Compound	Symmetry	System	Method	Result	expt.
Ni7Ge2Si	No. 139	-	r²SCAN	imaginary part of the interband dielectric function at 3 eV 8.7; imaginary part of the interband dielectric function at 5 eV 7.2	-
Cu3Mg(OH)6Cl2	P-3m1	-	r2SCAN+rVV10	rms vibrational amplitude of copper along a single axis at T = 298 K 0.096 Å; rms vibrational amplitude of magnesium along a single axis at T = 298 K 0.094 Å; rms vibrational amplitude of oxygen along a single axis at T = 298 K 0.095 Å; rms vibrational amplitude of hydrogen along a single axis at T = 298 K 0.159 Å; rms vibrational amplitude of chlorine along a single axis at T = 298 K 0.119 Å	-
C49-TiSi2 in contact with Si(110), with B segregation	-	-	r²SCAN	specific interface energy γ_i 1.32 J m⁻²	-
MgAgBr3	No. 148	on the lattice of MgAgCl3	HSE	calculated minimum vertical band gap 4.093 eV	-
spiroffite-type Co2Te3O8	-	-	r2SCAN+U	energy above the convex hull 0.0 meV atom⁻¹; crystal density 5.46 g/cm3; SOC-corrected formation energy -1.244 eV/atom	formation enthalpy = -1514 kJ/mol (powder, 298.15 K, acid-solution calorimetry in 5 N HCl)
RbCuBr3	No. 139	-	r2SCAN+rVV10	mean on-site force constant Φ_ii of Rb 19 N/m; mean on-site force constant Φ_ii of Cu 100 N/m; mean on-site force constant Φ_ii of Br 54 N/m	-
SrNiRhAs2	No. 119	-	r²SCAN	Ni–As nearest-neighbor distance 2.40 Å; Rh–As nearest-neighbor distance 2.40 Å; Sr–As nearest-neighbor distance 3.33 Å	-
CaCl2	Pbca	-	HSE	calculated direct gap E_g^dir 7.10 eV; calculated band gap in the presence of spin-orbit coupling 7.09 eV	CaCl2 (Pnnm): band gap = 10.5 eV (single crystal, XPS and quantum yield)
Rb4PbO4	P-1	-	r²SCAN	r²SCAN energy gap without spin-orbit interaction 2.15 eV	-
Sr4GeS5	No. 79	-	HSE	lowest zone-center optical phonon frequency (negative if imaginary) -45.33 1/cm	-
Ti5Ge2Si3	P2/m	at 3 GPa	r²SCAN	cell volume per atom 15 Å^3/atom	-
C20H42S2	P-1	-	r2SCAN+rVV10 shifted to the HSE06 gap	refractive index (589 nm, 44° from c) 1.65; refractive index at 589 nm in a direction 35° from the a axis 1.66; n (λ = 589 nm, E at 24° to b) 1.69	-